Computed values

* NiCu in Pnma: r2SCAN meta-GGA Curie temp. 172 K, mean-field ordering temperature 258 K, Weiss temperature 258 K, energy width of the spin-wave spectrum 543 meV
* rhombohedral Ba$_2$InMoO$_6$ in R$\bar{3}$m: r2SCAN+U Curie temp. 12 K, mean-field ordering temperature 16 K, Weiss temperature 15 K, energy width of the spin-wave spectrum 15 meV, spin-wave exchange stiffness D 40 meV Å², A$_{exch}$ 0.11 pJ/m
* tetragonal Sc$_3$FePd$_2$ in P4/mmm: r2SCAN meta-GGA Curie temp. 726 K, mean-field ordering temperature 1030 K, Weiss temperature 1030 K
* Y2Ti3Si4 in P21/c: r2SCAN meta-GGA Curie temp. 74 K, mean-field ordering temperature 90 K, Weiss temperature 90 K, energy width of the spin-wave spectrum 50 meV
* monoclinic Sr$_3$CuRhO$_6$ in C2/c: r2SCAN meta-GGA Curie temp. 26 K, mean-field ordering temperature 54 K, Weiss temperature -50 K, energy width of the spin-wave spectrum 30 meV
* tetragonal CrCo$_2$Ru in P4/mmm: r2SCAN meta-GGA Curie temp. 1790 K, mean-field ordering temperature 2100 K, energy width of the spin-wave spectrum 711 meV
* monoclinic Zn$_2$CrF$_6$ in P2$_1$/c: r2SCAN+U Curie temp. 1.5 K, mean-field ordering temperature 1.9 K, Weiss temperature 1.9 K, energy width of the spin-wave spectrum 0.34 meV, spin-wave exchange stiffness D 1.2 meV Å², A$_{exch}$ 0.02 pJ/m
* Ca6GaSb2 in P-62m: r2SCAN meta-GGA Curie temp. 69 K, mean-field ordering temperature 82 K, Weiss temperature 68 K
* Bi2ZnCrO6 in P1: r2SCAN+U Curie temp. 16 K, mean-field ordering temperature 22 K, Weiss temperature 22 K, energy width of the spin-wave spectrum 12 meV, spin-wave exchange stiffness D 22 meV Å², A$_{exch}$ 0.14 pJ/m
* rhombohedral chromium germanium telluride in R$\bar{3}$: r2SCAN+rVV10 Curie temp. 127 K, mean-field ordering temperature 224 K, Weiss temperature 224 K, energy width of the spin-wave spectrum 80 meV, spin-wave exchange stiffness D 102 meV Å², A$_{exch}$ 0.86 pJ/m; vs experimental value: Curie temperature 68 K (bulk, approximate), spin stiffness 38 meV Å² (give or take 7, a mean over directions, at low temperatures, from magnetisation by Bloch's law, on single crystals)
* tetragonal Gd$_2$VO$_4$(PO$_4$) in I$\bar{4}$m2: r2SCAN meta-GGA Curie temp. 3.3 K, mean-field ordering temperature 5.2 K, Weiss temperature -5.0 K, energy width of the spin-wave spectrum 0.43 meV